Experimental results

SiO2 (high tridymite (hexagonal), P63/mmc, 12 atoms per cell, high-temperature form, near 400 C, average structure) was studied experimentally, and its volume of the conventional unit cell equals 182.9 Å³. As measured, CoSb (P63/mmc, Z = 2, diffraction) is found to have a volume of the conventional unit cell of 68.13 Å³. C2H6PO3 (P-1, Z = 4, 297 K, diffraction) was studied experimentally, and its volume of the conventional unit cell equals 455.4 Å³. IrBiS (pyrite type, P213, 12 atoms per cell, 298 K, ordered) was studied experimentally, and its volume of the conventional unit cell equals 231.8 Å³. MnSnPd2 (Fm-3m, Z = 4, diffraction) was studied experimentally, and its volume of the conventional unit cell equals 260.1 Å³. NbCo2 (Fd-3m, 24 atoms per cell, diffraction) was studied experimentally, and its volume of the conventional unit cell equals 310.8 Å³. As measured, BaMg2Si2 (I4/mmm, Z = 2, diffraction) is found to have a volume of the conventional unit cell of 239.8 Å³. As measured, C9H6AuClN3PS3 (P-1, 48 atoms per cell, 100 K, diffraction) is found to have a volume of the conventional unit cell of 676.5 Å³. Tc (hcp, P63/mmc, 2 atoms per cell, 293 K) was studied experimentally, and its volume of the conventional unit cell equals 28.54 Å³. CaFe2As2 (I4/mmm, 10 atoms per cell, powder X-ray diffraction) was studied experimentally, and its volume of the conventional unit cell equals 178.1 Å³. As measured, LaFCO3 (bastnaesite, P-62c, 36 atoms per cell) is found to have a volume of the conventional unit cell of 434.5 Å³. As measured, TaCoTe2 (P21/c, 16 atoms per cell, 298 K, diffraction) is found to have a volume of the conventional unit cell of 355.4 Å³. As measured, Th3Sb4 (Th3P4 type (D7_3), I-43d, 28 atoms per cell, X-ray diffraction) is found to have a volume of the conventional unit cell of 823.2 Å³. As measured, SiHg4Se6 (Cc, Z = 4, diffraction) is found to have a volume of the conventional unit cell of 1138 Å³. VS (NiAs type, P63/mmc, 4 atoms per cell, composition may deviate from nominal) was studied experimentally, and its volume of the conventional unit cell equals 56.8 Å³. As measured, CsSn2Br5 (I4/mcm, Z = 4, diffraction structure refinement) is found to have a volume of the conventional unit cell of 1100 Å³. As measured, CaCuF4 (KBrF4 type, I4/mcm, Z = 4) is found to have a volume of the conventional unit cell of 298.4 Å³. As measured, K2Pb(SO4)2 (palmierite, R-3m, hexagonal axes, 39 atoms per cell) is found to have a volume of the conventional unit cell of 545.9 Å³. As measured, Na3ScBr6 (P-31c, 20 atoms per cell, diffraction) is found to have a volume of the conventional unit cell of 595.6 Å³. CeTe (Fm-3m, Z = 4, diffraction) was studied experimentally, and its volume of the conventional unit cell equals 255.6 Å³. Cu2GeSe3 (Cc, Z = 4, 293 K, diffraction) was studied experimentally, and its volume of the conventional unit cell equals 515.6 Å³. As measured, Sr (α, fcc, Fm-3m, 4 atoms per cell) is found to have a volume of the conventional unit cell of 225.3 Å³. CsPbCl3 (Pm-3m, 5 atoms per cell, diffraction) was studied experimentally, and its volume of the conventional unit cell equals 176.1 Å³. As measured, BiMn (NiAs type, P63/mmc, Z = 2) is found to have a volume of the conventional unit cell of 97.68 Å³.